formula & functional & computed bandgap energy [eV] & experimental value \\
\hline
delafossite PdCrO2 & hybrid DFT (HSE06) & 0.00 & band gap = 0 eV (a metal, no gap) \\